Simulation summary

| formula | space group | case | functional | remark | result | measured |
|---|---|---|---|---|---|---|
| Na2SnTeO6 | P21/c | - | hybrid DFT (HSE06) | - | calculated least direct gap 3.11 eV | - |
| Bi₂Cs₄Hg | No. 11 | - | r²SCAN+rVV10 | - | density 5.58 g/cm³; energy above competing phases 7 meV/atom; cohesive energy 1.80 eV/atom | - |
| Cu₄MnSn | No. 216 | - | PBEsol+DMFT at 600 K with a fixed double counting | - | magnetic ions' share of the states at the poorer edge of the gap by DMFT, taken as 0 if there is no gap or a wide band sets it 0.0 %; mean lasting moment of the Mn atoms by DMFT 3.8 μB | - |
| ordered K₀.₅Na₀.₅GaSe₂ | No. 97 | - | r²SCAN, of the electrons alone, at long wavelengths | - | birefringence 0.339; refractive index 2.348 | - |
| Br₄IKrNb | No. 2 | - | hybrid DFT (HSE06) | - | calculated least direct gap 2.21 eV | - |
| Zn3V2O8 | Cmce | - | hybrid DFT (HSE06) | - | calculated least direct gap 4.40 eV | band gap = 2.96 eV (powder, UV-vis absorption edge with integrating sphere) |
| dolomite-type B₂O₆SnSr | No. 148 | - | DFT (PBEsol) | - | volume 11.9 Å³/atom | volume = 11.82 Å³/atom (diffraction) |
| NiTaTe₅ | No. 63 | - | r²SCAN+rVV10 | - | net magnetic moment 0.00 μB/atom | - |
| AlB2-type YB2 | P6/mmm | - | r²SCAN+rVV10 | - | density of states within about 0.2 eV of the Fermi level 0.283 states/eV per atom; mean Fermi velocity 6.530 10⁵ m/s | - |
| PbMgSeTe | R3m | - | DFT (PBEsol) | - | mean electron effective mass 0.22 m_e | - |
| BeGeN₂ | No. 164 | - | r²SCAN+rVV10 | - | net magnetic moment 0.00 μB/atom | - |
| Ga₄Mn | No. 229 | - | DFT (r2SCAN) | - | formation energy -0.14 eV/atom | - |
| AlZn₇ | No. 166 | - | DFT (r2SCAN) | - | net magnetic moment 0.00 μB/atom | - |
| Na₂O₃Te | No. 9 | - | DFT (r2SCAN) | - | volume 14.7 Å³/atom | Na2O3Te (P21/c): volume = 14.67 Å³/atom (diffraction) |
| IrPtSi₂ | No. 123 | - | DFT (PBEsol) | - | lowest optical phonon at the zone centre (negative if imaginary) 31.82 cm⁻¹ | - |
| CHf | No. 156 | - | HSE06@PBE | - | calculated band gap 1.30 eV | - |
| Cl₆LiRb₂V | No. 166 | - | DFT (r2SCAN) | - | volume 25.1 Å³/atom | - |
| BiI₂S₂Sb | No. 31 | - | r²SCAN+rVV10 | - | formation energy -0.44 eV/atom | - |
| alpha-GeTe | No. 160 | P = 1.5 GPa | DFT-LDA | - | volume 24.7 Å³/atom | GeTe (Fm-3m) at ambient pressure: volume = 27.27 Å³/atom (diffraction) |
| F₆KNaSi | No. 149 | - | DFT (r2SCAN) | without LO-TO splitting | highest zone-center phonon frequency 716 cm-1 | - |
| CePt | No. 63 | - | DFT (PBE) | - | volume 23.7 Å³/atom | volume = 23.78 Å³/atom (diffraction) |
| L12 Ni₃Si | - | - | PET-MAD-S 1.6 (machine-learned potential) | - | volume 10.4 Å³/atom | - |
| CHfNTi | No. 123 | - | SevenNet-0 (machine-learned potential) | - | lowest optical phonon at the zone centre (negative if imaginary) 155.2 cm⁻¹ | - |
| Cu6W5S10I6 | P1 | - | r²SCAN+rVV10 | - | net magnetic moment 0.00 μB/atom | - |
| WS₂–WSe₂ alloy (50% WSe₂) doped with Nb to 10^19.6 cm⁻³ and grown at 900 °C at anion share 0.7 | - | - | HSE06 defect energies with mass action | - | log10 of the holes per cm³ 18.62; supersaturation -0.660 eV | - |
| hexagonal BaSe₃Zr | No. 194 | - | DFT (PBE) | - | density 5.34 g/cm³; energy above competing phases 50 meV/atom; cohesive energy 4.81 eV/atom; states at Fermi level 0.119 per eV per atom | - |
| ordered Mg₀.₄Zn₀.₆O | No. 8 | - | DFT (r2SCAN) | doubtful | hole mass (harmonic mean over directions) 0.843 m_e | - |
| AsGa | - | uniaxial strain ε = +2.4% along [110] | PBEsol on HSE06 bands+SOC | - | electron mobility at 300 K (mean over directions) 9932 cm²/(V s); electron mobility at 300 K (along the stress) 9705 cm²/(V s); electron mobility at 300 K (across the stress, on average) 10040 cm²/(V s); hole mobility at 300 K (mean over directions) 691.8 cm²/(V s); hole mobility at 300 K (along the stress) 352.2 cm²/(V s); hole mobility at 300 K (across the stress, on average) 861.5 cm²/(V s) | unstrained AsGa (F-43m): hole mobility = 400 cm²/(V s) (300 K, handbook's upper value for pure samples); unstrained AsGa (ZnS type, F-43m): electron mobility = 8500 cm²/(V s) |
| Nb₂Ru₃Ti | No. 123 | - | DFT (PBEsol) | - | elastic constant C33 324.1 GPa; elastic constant C44 81.23 GPa; Drude plasma energy (mean over directions) 5.297 eV; Drude plasma energy (in the basal plane) 5.396 eV; Drude plasma energy (along c) 5.094 eV; resistivity times mean free path, ρλ (mean over directions) 7.642 10⁻¹⁶ Ω m² | - |
| Sr2ThMn2As4 | C2/m | - | r²SCAN, averaged at 300 K | - | mean hole mass 0.52 mₑ | - |
| Cl₈MnNi₃ | No. 10 | - | r²SCAN+U | the magnetic order is undecided | largest atomic moment 4.48 μB; magnetisation 0.00 T; lead of parallel spins over the best other order 0.0 meV per magnetic atom | - |
| SSn | No. 11 | - | r²SCAN+rVV10 | - | net magnetic moment 0.00 μB/atom | - |